According to GGA-PBEsol, IrCu in P4/mmm has a stiffness matrix element C13 of 227.7 GPa, a stiffness matrix element C33 of 265.4 GPa, a stiffness matrix element C44 of 117.2 GPa, a polycrystalline Poisson's ratio ν (Hill average) of 0.358, a longitudinal wave velocity of the polycrystalline aggregate of 4.734 km s⁻¹ and a v_t (polycrystal) of 2.227 km s⁻¹. According to r²SCAN, NaTiO2F in Pnma has an incompressibility of 118 GPa. At the GW (G0W0@r2SCAN) level, rhombohedral perovskite LaAlO3 shows a theoretical energy band gap of 6.03 eV. When it is measured, the band gap is 5.6 eV (perovskite). At the r²SCAN level, SrPdAs in P63/mmc shows a mean atomic volume of 23.7 Å³/atom. According to DFT-LDA, HfPtSi in F-43m has a hole conductivity effective mass (directional harmonic mean) of 0.440 m₀. At the r²SCAN level, hexagonal Ir3 Ta2 V1 in No. 194 shows a calculated density of 17.69 g cm⁻³, a formation energy with respect to competing phases of 97 meV/atom, an E_coh of 7.55 eV/atom and a density of states at the Fermi level of 0.88 per eV per atom. At the G0W0@r2SCAN level, monoclinic Al1 Ga1 O4 Sr1 in No. 4 (start: r²SCAN) shows a G0W0-corrected r2SCAN minimum direct band gap of 6.70 eV and a minimum direct gap minus fundamental gap from G0W0 on top of r2SCAN of 0.07 eV. At the GGA-PBE level, tetragonal Cd1 Pt2 Sm2 in No. 127 shows a mean atomic volume of 23.3 Å³/atom. At the r²SCAN level, GdRh3Si2 in P6/mmm shows a rigidity modulus of 108.1 GPa and a Young's modulus of 272 GPa. At the r²SCAN level, monoclinic Bi1 Na1 O4 Zn1 in No. 7 shows an E_form of -1.25 eV/atom. At the GGA-PBE level, Cs2CrCl4 in I41md shows a mean atomic volume of 35.1 Å³/atom. At the r²SCAN level, rhombohedral Bi2 Ca1 S2 Se2 in No. 166 shows a calculated density of 5.84 g cm⁻³ and a formation energy with respect to competing phases of 17 meV/atom. According to GGA-PBEsol, trigonal Cd1 Fe2 O6 Si1 in No. 164 has an E_form of -1.31 eV/atom. At the r²SCAN level, orthorhombic Al5 B4 Mo4 Ni3 in No. 47 shows a calculated density of 6.68 g cm⁻³, a formation energy with respect to competing phases of 46 meV/atom, an E_coh of 5.48 eV/atom and a density of states at the Fermi level of 0.35 per eV per atom. At the r²SCAN level, hexagonal In1 Rh3 Sb1 Sn1 in No. 174 shows a calculated density of 9.40 g cm⁻³, an E_coh of 4.54 eV/atom and a density of states at the Fermi level of 0.34 per eV per atom. According to r²SCAN, tetragonal Ba1 Pd1 Si3 in No. 107 has a solar absorptivity of a planar surface of 43 %, a −Re(ε)/Im(ε) at a wavelength of 633 nm of 0.00, a reflectivity at 633 nm of 45 %, a visible light transmittance of a film 10 nm thick of 32 %, a reflectance difference between polarizations at 633 nm of 14 points and a ⟨ε_2^inter⟩ (λ = 800–2500 nm) of 32.1. According to r²SCAN, monoclinic Au1 S2 Tl1 in No. 15 has a calculated density of 6.81 g cm⁻³, a formation energy with respect to competing phases of 64 meV/atom and an E_coh of 3.05 eV/atom. At the r²SCAN level, YAB (YAl3(BO3)4) shows a calculated density of 3.75 g cm⁻³, a formation energy with respect to competing phases of -21 meV/atom and an E_coh of 6.75 eV/atom. In the lab, it shows a density of 3.72 g/cm³ (huntite type, single crystal). At the HSE level, triclinic Cr1 Cu1 F6 in No. 2 shows a theoretical smallest valence-to-conduction band separation at the same k-point of 3.08 eV and a calculated density of 3.71 g cm⁻³. According to GGA-PBE, cubic ordered CdSe0.75S0.25 in No. 215 has a mean atomic volume of 28.9 Å³/atom. According to HSE, orthorhombic Co1 Cr1 O3 in No. 62 has a HSE06 band gap of 0.00 eV. According to DFT-LDA, ZrTaCN in P4/mmm has a Debye temperature derived from elastic moduli of 633.7 K. At the PET-OMAD-S (machine-learned potential) level, wurtzite ZnS in P63mc (-0.75% biaxial strain in the (0001) plane) shows a mean atomic volume of 19.0 Å³/atom. In the lab, unstrained ZnS (P63mc) shows a volume of 19.81 Å³/atom (diffraction). According to GGA-PBEsol, rhombohedral N3 Na1 in No. 166 (+1% uniaxial deformation along [0001]) (remark: doubtful) has a lowest optical phonon frequency at Γ (imaginary shown as negative) of 122.4 cm-1. At the HSE level, rhombohedral Cd4 Na1 P3 in No. 166 shows a theoretical energy band gap of 0.59 eV. Measurements on Cd4 Na1 P3 (R-3m) find a band gap of 1.0 eV (nanostructure, diffuse reflectance). According to r²SCAN, tetragonal Ga1 Ni2 Zn1 in No. 123 has an E_form of -0.32 eV/atom. According to GFN1-xTB (tight binding), hexagonal B1 N1 in No. 194 has a total energy per atom referenced to the zinc-blende (B3) structure of 1980 meV/atom. According to r2SCAN+rVV10, monoclinic B2 H8 Sn1 in No. 5 has an E_form of 0.04 eV/atom. At the r²SCAN level, hexagonal Cl6 Eu2 Sr1 in No. 189 shows a calculated density of 4.44 g cm⁻³, a formation energy with respect to competing phases of 14 meV/atom and an E_coh of 4.32 eV/atom. According to r²SCAN, triclinic Au1 N2 O4 Tl1 in No. 2 has a calculated density of 6.35 g cm⁻³, a formation energy with respect to competing phases of 128 meV/atom and an E_coh of 3.59 eV/atom. According to PBEsol on HSE06 bands with spin–orbit coupling, MgHgS2 in P-4m2 (-3% uniaxial strain along [001]) (remark: doubtful) has a direction-averaged μ_e at 300 K of 216.5 cm²/Vs, a μ_e along the stress axis at 300 K of 212.2 cm²/Vs and an average μ_e perpendicular to the stress direction at T = 300 K of 218.6 cm²/Vs. According to r2SCAN+rVV10, orthorhombic Ca1 Nb2 O6 in No. 41 has a mean atomic volume of 12.3 Å³/atom. When Ca1 Nb2 O6 (Pbcn) is measured, the volume is 12.41 Å³/atom (diffraction).